monoclinic CuCsF$_3$ (space group C2/c, monoclinic)
functional: r2SCAN
volume: 18.1 Å^3/atom

trigonal GaIn$_2$Sb$_3$ (space group P3m1, trigonal)
functional: PBE+D4
volume: 33.2 Å^3/atom

fcc Pb
functional: PBE
volume: 32.7 Å^3/atom
experimental value: volume = 30.32 Å³/atom (diffraction)

trigonal Cd$_2$SrP$_2$ (space group P-3m1, trigonal)
functional: PBEsol
volume: 23.2 Å^3/atom

rhombohedral SbI3 (space group R-3)
functional: r²SCAN+D3
volume: 41.7 Å^3/atom
experimental value: volume = 42.20 Å³/atom (diffraction)

antifluorite K$_2$Se
functional: PBEsol
volume: 36.4 Å^3/atom
experimental value: volume = 37.69 Å³/atom (diffraction)

rhombohedral AgAl (space group R-3m, rhombohedral)
functional: EAM (force field)
remark: doubtful: it relaxed to a cell whose proportions differ from the given one's by over 8%
volume: 16.6 Å^3/atom

orthorhombic YLiSiO$_4$ (space group Pna2$_1$, orthorhombic)
functional: r2SCAN
volume: 12.0 Å^3/atom

Ba-I, at 1.5 GPa
functional: LDA
volume: 45.0 Å^3/atom
experimental value: Ba (Im-3m) at ambient pressure: volume = 62.50 Å³/atom (5 K, diffraction)

tetragonal HgLa$_2$O$_2$S$_2$ (space group P4$_2$/nmc, tetragonal)
functional: HSE06
volume: 20.7 Å^3/atom

triclinic Th$_4$B$_{12}$O$_{36}$P$_4$ (space group P-1, triclinic)
functional: r2SCAN
volume: 13.9 Å^3/atom

hexagonal Al$_2$Mo (space group P6/mmm, hexagonal)
functional: r2SCAN
volume: 15.0 Å^3/atom

triclinic GaBe$_2$BS$_5$ (space group P1, triclinic)
functional: r2SCAN
volume: 16.3 Å^3/atom

orthorhombic ZnMgSSe (space group Pmm2, orthorhombic), +1.6% (010) biaxial strain
functional: PW91
volume: 24.4 Å^3/atom

hexagonal Co$_6$NbTa (space group P-6m2, hexagonal)
functional: PET-OMat-S (machine-learned potential)
volume: 12.0 Å^3/atom

trigonal AuLi$_4$Cl$_5$ (space group P-31m, trigonal)
functional: r²SCANh
volume: 18.2 Å^3/atom

Sc2In (space group P63/mmc)
functional: PET-OMAD-S (machine-learned potential)
volume: 22.3 Å^3/atom

tetragonal KCsO (space group P4/nmm, tetragonal)
functional: r2SCAN
volume: 24.4 Å^3/atom

In2GaAlAs4 (space group P-42m)
functional: LDA
volume: 24.7 Å^3/atom

hexagonal CdCaSi (space group P-62m, hexagonal)
functional: r²SCAN+rVV10
volume: 22.0 Å^3/atom

cubic ZnLa (space group Pm-3m, cubic), at 6 GPa
functional: PBEsol
volume: 22.8 Å^3/atom
experimental value: ZnLa (Pm-3m) at ambient pressure: volume = 26.37 Å³/atom (diffraction)

orthorhombic PdLaCa$_2$ (space group Pnma, orthorhombic)
functional: r2SCAN
volume: 32.2 Å^3/atom

LaSc3 (space group Pm-3m)
functional: LDA
volume: 24.9 Å^3/atom

orthorhombic VCoO$_4$ (space group Cmmm, orthorhombic), +2% (100) biaxial strain
functional: MACE-MPA-0 (machine-learned potential)
volume: 10.6 Å^3/atom

rhombohedral Sn$_2$LiAs$_2$ (space group R-3m, rhombohedral)
functional: rev-vdW-DF2
volume: 24.5 Å^3/atom

B1 KCl
functional: WC
volume: 30.8 Å^3/atom
experimental value: volume = 31.15 Å³/atom (diffraction)

rhombohedral Sn$_2$BaO$_3$ (space group R-3m, rhombohedral)
functional: r2SCAN
volume: 23.2 Å^3/atom

monoclinic Sc$_2$Ca$_2$S$_5$ (space group C2/m, monoclinic)
functional: PBE
volume: 22.9 Å^3/atom

hexagonal ZrHf$_3$N$_4$ (space group P-6m2, hexagonal)
functional: PBEsol
volume: 11.5 Å^3/atom

cubic Na$_4$H$_3$Cl (space group Pm-3m, cubic)
functional: LDA
volume: 16.3 Å^3/atom

cubic AgMgSb (space group F-43m, cubic)
functional: LDA
volume: 21.9 Å^3/atom
experimental value: AgMgSb (I-4c2): volume = 22.27 Å³/atom (diffraction)

NiCoF6 (space group R-3)
functional: r2SCAN
volume: 10.8 Å^3/atom